Q: What does MACE-MPA-0 (machine-learned potential) give for Ba3EuO4 (Pm-3m, No. 221)?
A: The VRH shear modulus G is 39.21 GPa, the Hill-averaged Young's modulus is 99.02 GPa, the highest Γ-point phonon frequency of the simulation cell is 220.9 1/cm, the Hill-averaged Poisson ratio is 0.263, the speed of sound (longitudinal, polycrystalline) is 4.407 km s⁻¹ and the transverse sound velocity vt of the polycrystalline aggregate is 2.500 km s⁻¹.

Task: estimate the PBEsol result for In3P2As (I-4m2, No. 119).
Answer: VRH shear modulus G 30.34 GPa, Hill-averaged Young's modulus 78.40 GPa, elastic stiffness coefficient c11 110.2 GPa, elastic stiffness coefficient c12 28.79 GPa and elastic stiffness coefficient c13 49.75 GPa

Q: What does PET-OMAD-S (machine-learned potential) give for Cu3Au-type ZnPt3?
A: The VRH shear modulus G is 69.90 GPa, the Hill-averaged Young's modulus is 189.1 GPa, the elastic stiffness coefficient c11 is 275.9 GPa, the elastic stiffness coefficient c12 is 182.7 GPa, the elastic stiffness coefficient c44 is 91.73 GPa and the Hill-averaged Poisson ratio is 0.353.

Q: What does PET-OMAD-S (machine-learned potential) give for Ba3Sr5 (I4/mmm, No. 139)?
A: The VRH shear modulus G is 5.59 GPa, the Hill-averaged Young's modulus is 14.10 GPa, the highest Γ-point phonon frequency of the simulation cell is 96.03 1/cm, the mixing energy relative to Sr and Ba in the Fm-3m structure is 6.531 meV atom⁻¹, the Hill-averaged Poisson ratio is 0.260 and the speed of sound (longitudinal, polycrystalline) is 2.314 km s⁻¹.

Task: estimate the PET-OMat-S (machine-learned potential) result for PdPt3Hg2Te6 (P-3m1, No. 164).
Answer: VRH shear modulus G 19.46 GPa, Hill-averaged Young's modulus 51.91 GPa, elastic stiffness coefficient c11 91.90 GPa, elastic stiffness coefficient c12 43.46 GPa, elastic stiffness coefficient c13 37.00 GPa and elastic stiffness coefficient c33 61.74 GPa

Q: What does PET-MAD-S 1.6 (machine-learned potential) give for CsRbBa2I6 (Pmn21, No. 31)?
A: The VRH shear modulus G is 5.96 GPa, the Hill-averaged Young's modulus is 15.37 GPa, the highest Γ-point phonon frequency of the simulation cell is 125.2 1/cm, the mixing energy relative to CsBaI3 and RbBaI3 in the Pnma structure is 0.436 meV atom⁻¹, the Hill-averaged Poisson ratio is 0.290 and the speed of sound (longitudinal, polycrystalline) is 2.171 km s⁻¹.

Task: estimate the PBEsol result for Ag3Pb (Pm-3m).
Answer: VRH shear modulus G 19.98 GPa, Hill-averaged Young's modulus 55.69 GPa, highest Γ-point phonon frequency of the simulation cell 131.2 1/cm, mixing energy relative to Pb and Ag in the Fm-3m structure 94.33 meV atom⁻¹, Hill-averaged Poisson ratio 0.394 and speed of sound (longitudinal, polycrystalline) 3.152 km s⁻¹

Q: What does PBEsol give for HfSiC2 (P-4m2, No. 115)?
A: The VRH shear modulus G is 37.85 GPa, the Hill-averaged Young's modulus is 106.0 GPa, the elastic stiffness coefficient c11 is 322.9 GPa, the elastic stiffness coefficient c12 is 65.22 GPa, the elastic stiffness coefficient c13 is 131.1 GPa and the elastic stiffness coefficient c33 is 282.6 GPa.

Q: What does PET-OMat-S (machine-learned potential) give for Nb3Ru2Al (P4/mmm, No. 123)?
A: The VRH shear modulus G is 66.11 GPa, the Hill-averaged Young's modulus is 176.0 GPa, the elastic stiffness coefficient c11 is 290.0 GPa, the elastic stiffness coefficient c12 is 90.28 GPa, the elastic stiffness coefficient c13 is 148.1 GPa and the elastic stiffness coefficient c33 is 213.3 GPa.

Task: estimate the MACE-MPA-0 (machine-learned potential) result for SbTaO4 (Pc).
Answer: VRH shear modulus G 45.13 GPa, Hill-averaged Young's modulus 112.7 GPa, highest Γ-point phonon frequency of the simulation cell 743.2 1/cm, Hill-averaged Poisson ratio 0.249, speed of sound (longitudinal, polycrystalline) 4.310 km s⁻¹ and transverse sound velocity vt of the polycrystalline aggregate 2.493 km s⁻¹

Q: What does PET-OMAD-S (machine-learned potential) give for MoZr3N4 (P-6m2, No. 187)?
A: The VRH shear modulus G is 124.9 GPa, the Hill-averaged Young's modulus is 322.2 GPa, the elastic stiffness coefficient c11 is 426.6 GPa, the elastic stiffness coefficient c12 is 164.9 GPa, the elastic stiffness coefficient c13 is 174.6 GPa and the elastic stiffness coefficient c33 is 412.0 GPa.

Q: What does PET-OMat-S (machine-learned potential) give for PtNi4CuAl6 (Pm, No. 6)?
A: The VRH shear modulus G is 59.73 GPa, the Hill-averaged Young's modulus is 158.7 GPa, the Hill-averaged Poisson ratio is 0.329, the speed of sound (longitudinal, polycrystalline) is 5.721 km s⁻¹, the transverse sound velocity vt of the polycrystalline aggregate is 2.891 km s⁻¹ and the θD from the mean sound velocity is 413.7 K.

Q: What does MACE-MPA-0 (machine-learned potential) give for Bi2RuTiO6 (R-3)?
A: The VRH shear modulus G is 45.37 GPa, the Hill-averaged Young's modulus is 120.2 GPa, the Hill-averaged Poisson ratio is 0.325, the speed of sound (longitudinal, polycrystalline) is 4.490 km s⁻¹, the transverse sound velocity vt of the polycrystalline aggregate is 2.286 km s⁻¹ and the θD from the mean sound velocity is 327.1 K.

Q: What does PET-OMAD-S (machine-learned potential) give for TaSiC2 (P3m1, No. 156)?
A: The VRH shear modulus G is 81.51 GPa, the Hill-averaged Young's modulus is 215.3 GPa, the elastic stiffness coefficient c11 is 347.1 GPa, the elastic stiffness coefficient c12 is 93.16 GPa, the elastic stiffness coefficient c13 is 143.1 GPa and the elastic stiffness coefficient c33 is 351.0 GPa.

Task: estimate the PET-OMat-S (machine-learned potential) result for Al4PN3 (R3m, No. 160).
Answer: VRH shear modulus G 78.73 GPa, Hill-averaged Young's modulus 199.0 GPa, elastic stiffness coefficient c11 242.2 GPa, elastic stiffness coefficient c12 68.12 GPa, elastic stiffness coefficient c13 82.21 GPa and elastic stiffness coefficient c33 330.8 GPa

Q: What does PET-OMat-S (machine-learned potential) give for TaNbMo2C2 (P3m1, No. 156) (P3m1-ordered, unlike-pair fraction 30%)?
A: The VRH shear modulus G is 115.9 GPa, the Hill-averaged Young's modulus is 299.8 GPa, the elastic stiffness coefficient c11 is 435.6 GPa, the elastic stiffness coefficient c12 is 131.7 GPa, the elastic stiffness coefficient c13 is 154.9 GPa and the elastic stiffness coefficient c33 is 418.0 GPa.

Q: What does PBEsol give for MgZnSe2 (R-3m)?
A: The VRH shear modulus G is 34.35 GPa, the Hill-averaged Young's modulus is 89.03 GPa, the elastic stiffness coefficient c11 is 123.3 GPa, the elastic stiffness coefficient c12 is 52.22 GPa and the elastic stiffness coefficient c13 is 42.80 GPa.

Q: What does PET-OMAD-S (machine-learned potential) give for B3PAsSb (Imm2, No. 44)?
A: The VRH shear modulus G is 95.69 GPa, the Hill-averaged Young's modulus is 230.8 GPa, the Hill-averaged Poisson ratio is 0.206, the calculated Vickers hardness (empirical relation) is 14.45 GPa, the speed of sound (longitudinal, polycrystalline) is 7.131 km s⁻¹ and the transverse sound velocity vt of the polycrystalline aggregate is 4.338 km s⁻¹.

Q: What does PBEsol give for CrNbO4 (chromium orthoniobate) (Pmn21, No. 31)?
A: The VRH shear modulus G is 56.00 GPa, the Hill-averaged Young's modulus is 139.1 GPa and the maximum local spin moment is 2.176 Bohr magnetons.
As measured, CrNbO4 (alloy, P42/mnm) has a shear modulus of 100 GPa and a Young's modulus of 253 GPa.

Task: estimate the rev-vdW-DF2 result for 2H graphite (carbon) (pressurized to 8 GPa).
Answer: VRH shear modulus G 147.6 GPa, Hill-averaged Young's modulus 362.2 GPa, elastic stiffness coefficient c11 1231 GPa, elastic stiffness coefficient c12 230.8 GPa, elastic stiffness coefficient c13 -0.43 GPa and elastic stiffness coefficient c33 121.7 GPa
Experimentally, C (graphite (hexagonal), P63/mmc) at ambient pressure has a C12 of 180 GPa (single crystal). Experimentally, C (graphite, P63/mmc) at ambient pressure has a shear modulus of 9.7 GPa (polycrystal, 298 K, isotropic graphite, extrapolated to zero porosity), a Young's modulus of 979 GPa (single crystal, whisker, along its axis), a C11 of 1060 GPa (298 K, highly ordered pyrolytic graphite, in air), a C13 of 15 GPa (single crystal, 293 K) and a C33 of 36.5 GPa (velocity of sound).

Q: What does SevenNet-0 (machine-learned potential) give for TaIrNiAl (P4mm, No. 99) (remark: doubtful: it relaxed to a cell whose proportions differ from the given one's by over 8%)?
A: The VRH shear modulus G is 45.20 GPa, the Hill-averaged Young's modulus is 124.5 GPa, the elastic stiffness coefficient c11 is 197.1 GPa, the elastic stiffness coefficient c12 is 141.8 GPa, the elastic stiffness coefficient c13 is 152.6 GPa and the elastic stiffness coefficient c33 is 258.0 GPa.

Q: What does PET-MAD-S 1.6 (machine-learned potential) give for NbMoCSi (R3m, No. 160)?
A: The VRH shear modulus G is 85.61 GPa, the Hill-averaged Young's modulus is 227.4 GPa, the elastic stiffness coefficient c11 is 301.7 GPa, the elastic stiffness coefficient c12 is 144.2 GPa, the elastic stiffness coefficient c13 is 189.2 GPa and the elastic stiffness coefficient c33 is 357.2 GPa.

Q: What does PBEsol give for CdTe (cadmium(II) telluride) (Cmc21, No. 36)?
A: The VRH shear modulus G is 13.59 GPa, the Hill-averaged Young's modulus is 36.75 GPa, the highest Γ-point phonon frequency of the simulation cell is 148.1 1/cm, the Hill-averaged Poisson ratio is 0.352, the speed of sound (longitudinal, polycrystalline) is 3.199 km s⁻¹ and the transverse sound velocity vt of the polycrystalline aggregate is 1.528 km s⁻¹.
Experiment gives CdTe (F-43m) a shear modulus of 14.2 GPa, a Young's modulus of 36.5 GPa and a Poisson's ratio of 0.4. Experiment gives CdTe (zincblende, F-43m) a longitudinal speed of sound of 3.4 km/s (300 K) and a transverse speed of sound of 1.7 km/s (300 K).

Q: What does PBEsol give for InGaN2 (R3m, No. 160)?
A: The VRH shear modulus G is 70.02 GPa, the Hill-averaged Young's modulus is 182.6 GPa, the elastic stiffness coefficient c11 is 262.1 GPa, the elastic stiffness coefficient c12 is 100.6 GPa and the elastic stiffness coefficient c13 is 88.43 GPa.

Q: What does PET-OMAD-S (machine-learned potential) give for AlB2 (aluminium diboride) (P6/mmm, No. 191)?
A: The VRH shear modulus G is 104.8 GPa, the Hill-averaged Young's modulus is 264.6 GPa, the elastic stiffness coefficient c11 is 564.4 GPa, the elastic stiffness coefficient c12 is 97.27 GPa, the elastic stiffness coefficient c13 is -0.44 GPa and the elastic stiffness coefficient c33 is 394.0 GPa.
In the lab, it shows a Young's modulus of 412 GPa.

Q: What does MACE-MPA-0 (machine-learned potential) give for Ta2WCu (P4/mmm, No. 123)?
A: The VRH shear modulus G is 77.55 GPa, the Hill-averaged Young's modulus is 207.8 GPa, the elastic stiffness coefficient c11 is 329.2 GPa, the elastic stiffness coefficient c12 is 183.4 GPa, the elastic stiffness coefficient c13 is 161.3 GPa and the elastic stiffness coefficient c33 is 288.4 GPa.

Task: estimate the PBEsol result for rock-salt rubidium chloride (Fm-3m, No. 225) (pressurized to 1 GPa).
Answer: VRH shear modulus G 9.08 GPa, Hill-averaged Young's modulus 23.90 GPa, elastic stiffness coefficient c11 51.56 GPa, elastic stiffness coefficient c12 6.61 GPa and elastic stiffness coefficient c44 4.43 GPa
Measurements on RbCl (Fm-3m) at ambient pressure find a Young's modulus of 19 GPa (polycrystal, 298 K) and a C11 of 36.53 GPa (300 K). Measurements on RbCl (rock salt, Fm-3m) at ambient pressure find a shear modulus of 7.73 GPa (300 K, Hill average from single-crystal stiffnesses, ultrasonic pulse) and a C44 of 4.75 GPa (single crystal). Measurements on RbCl (rocksalt, Fm-3m) at ambient pressure find a C12 of 6 GPa.

Q: What does PBEsol give for perovskite KZnF3 (Pm-3m) (at 12 GPa)?
A: The VRH shear modulus G is 48.92 GPa, the Hill-averaged Young's modulus is 130.9 GPa, the elastic stiffness coefficient c11 is 232.3 GPa, the elastic stiffness coefficient c12 is 85.43 GPa and the elastic stiffness coefficient c44 is 37.06 GPa.
Experiment gives KZnF3 (Pm-3m) at ambient pressure a shear modulus of 39.2 GPa (Voigt average of measured elastic constants), a C11 of 134.5 GPa, a C12 of 52.7 GPa and a C44 of 38.1 GPa.

Task: estimate the PBEsol result for CuAu-ordered Ga2PAs (ε_biax = +1.5% in the (001) plane).
Answer: VRH shear modulus G 46.96 GPa, Hill-averaged Young's modulus 115.7 GPa, elastic stiffness coefficient c11 140.1 GPa, elastic stiffness coefficient c12 24.25 GPa and elastic stiffness coefficient c13 51.67 GPa

Q: What does PBEsol give for rock-salt NaCl (Fm-3m, No. 225)?
A: The VRH shear modulus G is 15.26 GPa, the Hill-averaged Young's modulus is 38.27 GPa, the elastic stiffness coefficient c11 is 55.20 GPa, the elastic stiffness coefficient c12 is 11.33 GPa and the elastic stiffness coefficient c44 is 11.93 GPa.
In the lab, NaCl (Fm-3m) shows a shear modulus of 14.8 GPa (treated as isotropic solid), a Young's modulus of 40 GPa (polycrystal, hot forged), a C11 of 48.7 GPa (halite, single crystal), a C12 of 13 GPa (B1 rocksalt, 300 K, earlier experiment) and a C44 of 12.78 GPa (rocksalt, single crystal, 270 K, adiabatic, composite piezoelectric oscillator).

Task: estimate the PBE result for Sc4Al3Ru (Im-3m, No. 229).
Answer: VRH shear modulus G 55.53 GPa, Hill-averaged Young's modulus 139.1 GPa, mixing energy relative to ScRu and ScAl in the Pm-3m structure -35.20 meV atom⁻¹, Hill-averaged Poisson ratio 0.253, speed of sound (longitudinal, polycrystalline) 6.448 km s⁻¹ and transverse sound velocity vt of the polycrystalline aggregate 3.709 km s⁻¹

Q: What does SevenNet-l3i5 (machine-learned potential) give for ZrSiC2 (R3m, No. 160) (remark: doubtful: the cell is unstable against strain in DFT)?
A: The VRH shear modulus G is 50.93 GPa, the Hill-averaged Young's modulus is 137.3 GPa, the elastic stiffness coefficient c11 is 259.9 GPa, the elastic stiffness coefficient c12 is 109.2 GPa, the elastic stiffness coefficient c13 is 87.53 GPa and the elastic stiffness coefficient c33 is 268.8 GPa.